trigonal Zr2CH (space group P3m1, #156) was studied in PBE, where its magnetic moment equals 0.11 μB/atom.

As measured, unstrained ZnO (P63mc) has a volume of 11.90 Å³/atom (293 K, diffraction). Within PET-OMat-S (machine-learned potential), zinc-blende ZnO (-0.75% (001) biaxial strain) is found to have a volume of 12.3 Å³/atom.

Si-polar (111) 3C-SiC with a 2:1 mixed monolayer of F and OH was studied in r2SCAN, where its ionisation potential equals 7.21 eV.

Within PBEsol, cubic Li2NaAs (space group Fm-3m, #225) (remark: without LO-TO splitting) is found to have a highest zone-center phonon of 328 cm-1.

Ba2Au3Ge5 (space group P-4m2) was studied in a learned potential, at 300 K with vibrations, on a structure that the potential relaxed and DFT didn't, where its volume at 300 K with vibrations by a learned potential equals 22.38 Å³ per atom.

orthorhombic TiZrSi2 (space group Pmc2_1, #26) (superlattice with 4/4 periodicity) was studied in WC (remark: doubtful: the average over energy may be far from the value at the Fermi level itself, and can even change the other way), where its density of states within about 0.4 eV of the Fermi level equals 0.380 states/eV per atom.

Within PBEsol, tetragonal TaTiGe2 (space group P4/mmm, #123) is found to have a density of states within about 0.2 eV of the Fermi level of 0.778 states/eV per atom, a Drude plasma energy (mean over directions) of 6.143 eV, a Drude plasma energy (in the basal plane) of 6.441 eV, a Drude plasma energy (along c) of 5.498 eV, a resistivity times mean free path, ρλ (mean over directions) of 7.726 10⁻¹⁶ Ω m² and a resistivity times mean free path, ρλ (in the basal plane) of 7.204 10⁻¹⁶ Ω m².

monoclinic Fe2NaO2N (space group P2_1, #4) was studied in r2SCAN, where its formation energy equals -1.19 eV/atom.

MgSiN2 (space group P3m1) was studied in PET-OMat-S (machine-learned potential), where its lowest optical phonon at the zone centre (negative if imaginary) equals 204.7 cm⁻¹.

Within r2SCAN+U+rVV10, trigonal CrTlF3 (space group P3_121, #152) is found to have a density of 6.96 g/cm³.

Within r2SCAN, of the electrons alone, at long wavelengths, trigonal GeB2O5 (space group P3_221, #154) is found to have a refractive index of 1.604 and a birefringence of 0.003.

Within LDA (VWN), fluorite-type CoSi2 (space group Fm-3m, #225) (under 10 GPa) is found to have a density of states within about 0.2 eV of the Fermi level of 0.321 states/eV per atom and a mean Fermi velocity of 7.819 10⁵ m/s.